We ran r2SCAN+rVV10 on Y6PdTe2 (space group Pnma) and found that its formation energy from the elements is -0.9 eV atom⁻¹.

When InNiPdMg (space group F-43m) is calculated with r2SCAN-L, the formation energy from the elements is -0.4 eV atom⁻¹.

When Bi3SbO2Te4 (space group Cm) is calculated with r2SCAN+D3(BJ)-ATM (remark: doubtful: it includes the strain energy of another functional's geometry), the formation energy from the elements is -0.5 eV atom⁻¹.

We ran r²SCAN on GaCuNi2 (space group Pmmn) and found that its formation energy from the elements is -0.2 eV atom⁻¹.

We ran r²SCAN on Ca2YCu4Ge4 (space group Immm) and found that its formation energy from the elements is -0.5 eV atom⁻¹.

When GaIn4Au3Sr2 (space group P-4m2) is calculated with r²SCAN, the formation energy from the elements is -0.6 eV atom⁻¹.

When In12NiSc4 (space group Im-3m) is calculated with r²SCAN, the formation energy from the elements is -0.3 eV atom⁻¹.

When Co2CrB4 (space group Immm) is calculated with GGA-PBEsol, the formation energy from the elements is -0.5 eV atom⁻¹.

When Pd2CuF6 (space group P21/c) is calculated with r²SCAN, the formation energy from the elements is -1.5 eV atom⁻¹.

When PdHf (space group Cmcm) is calculated with AM05, the formation energy from the elements is -0.7 eV atom⁻¹. Experimentally, it has a formation enthalpy of -0.6986 eV/atom (high-temperature mixing calorimetry at 1400 K).

When Ti2WHfSi4 (space group Pmm2) is calculated with optB88-vdW (remark: doubtful: it includes the strain energy of another functional's geometry), the formation energy from the elements is -0.2 eV atom⁻¹.

When Pt7Rh4Mo (space group P-1) is calculated with r²SCAN, the formation energy from the elements is -0.1 eV atom⁻¹.

We ran r²SCAN on a random solid solution of Sn0.25Ti0.75S2 (space group Fd-3m) and found that its formation energy from the elements is -1.2 eV atom⁻¹.

We ran r2SCANh on Cr2SiO4 (space group Fddd) and found that its formation energy from the elements is -2.5 eV atom⁻¹.

We ran r²SCAN on RuYb (space group Pm-3m) and found that its formation energy from the elements is 0.0 eV atom⁻¹.

When HgSnSe2 (space group P63mc) is calculated with r2SCAN+rVV10, the formation energy from the elements is -0.2 eV atom⁻¹.